DFT results

Formula, Symmetry, Case, experimental value, Method, Remark, Theoretical energy band gap [eV]
BaSm2PdO5, P4/mbm, -, -, HSE06, 4f levels left out, 4.03
Ag2Au2Sn, P4/mbm, -, -, HSE06, -, 0.00
CeTi2B2, I4/mmm, -, -, PBEsol, -, 0.00
HfVFeNi, P4mm, -, -, MS-B86bl, -, 0.00
PtSn4-type IrSn4, -, ε_biax = -3.6% in the (010) plane, "unstrained IrSn4 (I41/acd): band gap 0 eV (a metal, no gap)", PBEsol, -, 0.00
sulvanite Cu3VS4, P-43m, -, "band gap 1.55 eV (powder, optical spectroscopy)", r²SCANh, -, 1.86
Zr2Al, P-62m, -, "Zr2Al (phase not stated): band gap 0 eV (metallic, no gap)", HSE06, -, 0.00
Zr2WTiTe8, C2/m, -, -, r²SCAN+rVV10, -, 0.00
AcTc2O8Br, C2/m, -, -, HSE06, -, 3.05
AgAlSbS4, Imma, -, -, HSE06, -, 0.00
Li2MgGeSe3S, P1, -, -, B3LYP, -, 3.41
Zn2HgSTe2, Imm2, -, -, GW (G₀W₀@HSE06), -, 1.39
Zr4NS, I41md, -, -, HSE06, -, 0.00
Ga3PSb2, Imm2, -, -, HSE06, -, 0.94
cubic perovskite CaNbO3, -, -, -, TPSS, -, 0.00
C12H10CuN4O4, P21/c, -, -, HSE06, -, 3.51
alpha-(UO2)2(C2O4)(OH)2·2H2O, -, -, -, HSE06, -, 4.26
Pt5Ni7, Pmmm, -, -, PBEsol, -, 0.00
YCo2Si3, P-3m1, -, -, r2SCAN, -, 0.00
YRuGa4, P21/m, -, -, r2SCAN, -, 0.00
ZrSnSe4, Imm2, -, -, an optimally tuned hybrid with spin-orbit coupling, -, 1.23
Li3Nd3Te2O12, Ia-3d, -, -, HSE06, 4f levels left out, 5.25
NaLi2Bi, Fm-3m, -, -, HSE06, -, 0.84
CsHgRhF6, P312, -, -, HSE06, -, 3.57
Zr2VN2, C2/m, -, -, LDA, -, 0.00
CaBi4O9, P2/c, -, -, HSE06, -, 2.46
Ge4Te3Se, P2/c, -, -, r²SCAN+rVV10, -, 0.32
V5Fe, Cmmm, -, -, PBEsol+DMFT, -, 0.00
Zn4In2As3I5, Cmm2, -, -, DD-r²SCANH with spin-orbit coupling, -, 2.10
LiFeI4, P2/m, -, -, PBEsol+SOC, -, 0.00
Cu2ZnSnTeSe3, Cm, -, -, HSE06, -, 0.53
MgFeTiO4, P4122, -, -, HSE06, -, 2.48